Calculated properties

DFT (LDA) run on Ni3Ti-type ZrPd3 finished: formation energy = -0.9 eV/atom [expt.: formation enthalpy -338 kJ/mol]